Computed values

Q: What does r²SCAN give for GeNbPd (#62)?
A: The bulk modulus is 188 GPa.

Task: estimate the r²SCAN result for La2GeSi (C2/m).
Answer: bulk modulus 66 GPa

Task: estimate the r²SCAN result for Co₁₂Mg₂P₇ (#174).
Answer: bulk modulus 204 GPa

Task: estimate the r²SCAN result for DyMnSi (#129).
Answer: bulk modulus 87 GPa

Q: What does r²SCAN give for Ba4Ag3In (Pmm2)?
A: The bulk modulus is 23 GPa.

Q: What does r2SCAN+rVV10 give for C₁₁H₁₃ClN₂O (#2)?
A: The bulk modulus is 15 GPa.

Q: What does GGA-PBEsol give for Cs2PdF6 (Fm-3m)?
A: The bulk modulus is 17 GPa.

Q: What does r²SCAN give for BaC₁₂O₆Ti₁₅ (#193)?
A: The bulk modulus is 173 GPa.

Task: estimate the r²SCAN result for Ag2GaAlTe4 (I-4).
Answer: bulk modulus 47 GPa

Q: What does r²SCAN give for ordered Ta₂.₅Nb₁.₅N₃ (#12)?
A: The bulk modulus is 319 GPa.

Task: estimate the GGA-PBEsol result for Ba₂PtSe (#123).
Answer: bulk modulus 41 GPa

Q: What does r²SCAN give for zirconium oxysulfide (#198)?
A: The bulk modulus is 143 GPa.

Task: estimate the r²SCAN result for half-Heusler yttrium platinum antimonide.
Answer: bulk modulus 108 GPa

Task: estimate the r²SCAN result for B₆Co₂₁Cr₂ (#225).
Answer: bulk modulus 212 GPa

Q: What does PET-MAD-S 1.6 (machine-learned potential) give for In₃Pd₂Sr₂ (#12)?
A: The bulk modulus is 54 GPa.

Task: estimate the r²SCAN result for In₄LaPd₂Sr (#38).
Answer: bulk modulus 64 GPa

Task: estimate the r²SCAN result for BrCa₈P₅ (#82).
Answer: bulk modulus 48 GPa

Task: estimate the r²SCAN result for In₂Rh₃Ti (#123).
Answer: bulk modulus 178 GPa

Task: estimate the HSEsol result for Ag₂Ba (#191).
Answer: bulk modulus 36 GPa

Q: What does r²SCAN give for AsCeFO₄ (#62)?
A: The bulk modulus is 98 GPa.

Task: estimate the r²SCAN result for Ba3Pd4Ag2 (C2/m).
Answer: bulk modulus 53 GPa

Q: What does r²SCAN give for Mg₃Sc₄ (#139)?
A: The bulk modulus is 50 GPa.

Q: What does HSE06+D3, Reuss's bound, as under hydrostatic pressure give for orthorhombic cesium lead tribromide?
A: The bulk modulus is 18 GPa.
Experimentally, CsPbBr3 (Pnma) has a bulk modulus of 17.5 GPa (orthorhombic perovskite, 300 K, high-pressure synchrotron powder XRD).

Task: estimate the r²SCAN result for Ca₃Mg₄Y (#123).
Answer: bulk modulus 30 GPa